At the DFT-r2SCAN level, N-Nb2O5 (space group C2/m) (+3% biaxial strain in the (100) plane) shows a volume per atom of 15 Å³/atom. In the lab, unstrained Nb2O5 (C2/c) shows a volume of 11.91 Å³/atom (diffraction).
At the optB88-vdW level, cubic CaTiO3 (space group Pm-3m) shows a heat of formation of -3.4 eV per atom. Measurements on CaTiO3 (Pnma) find a formation enthalpy of -1660.6 kJ/mol (298 K).